Computed values

Within PBEsol, L12 TaCo3 in Pm-3m (-0.75% biaxial strain in the (001) plane) is found to have a calculated E_g of 0.0 eV.

B4N3P in Cm (-0.5% biaxial strain in the (001) plane) was studied in LDA, where its calculated E_g equals 0.8 eV.

LiSrP in P63/mmc was studied in HSE06, where its calculated E_g equals 2.1 eV.

Within r²SCAN, Cu3SbTe2S2 in Cmm2 is found to have a calculated E_g of 0.0 eV.

Within DD-r²SCANH, Li2TlAsS4 in I-42m (+0.5% biaxial strain in the (100) plane) is found to have a calculated E_g of 2.7 eV.

Rb2YPuS4 in P2/m was studied in HSE06, where its calculated E_g equals 2.1 eV.

Within HSE06, Ta5C3P2 in R-3m (-1.5% uniaxial strain along [0001]) is found to have a calculated E_g of 0.0 eV.

A sheet of CrMnSe4 in P2/m (1 layer) was studied in r²SCAN, where its calculated E_g equals 0.0 eV.

Within HSE06, CaMnSe2O8 in C2/m (on the lattice of CaMnS2O8) is found to have a calculated E_g of 4.0 eV.

Cu5SbTe2 in I4/mmm (on the lattice of Ni5SbTe2) was studied in SOGGA, where its calculated E_g equals 0.0 eV.

ordered MgTe0.5S0.5 in P-4m2 was studied in MS2, where its calculated E_g equals 2.2 eV.

CoMn7 in Fm-3m was studied in PBEsol (remark: not the ground state; doubtful), where its calculated E_g equals 0.0 eV.

Bi2WO6 in Aea2 was studied in HSE06, where its calculated E_g equals 3.3 eV.

Cu3Sn4 in R-3m was studied in r²SCAN, where its calculated E_g equals 0.0 eV.

ZrNiGeSi in Pmn21 was studied in WC, where its calculated E_g equals 0.0 eV.

Measurements on GaAl2N3 (alloy, P63mc) find a band gap of 4.87 eV (film, optical transmittance and reflectance). GaAl2N3 in I4/mmm (at 10 GPa) was studied in HSE06, where its calculated E_g equals 4.3 eV.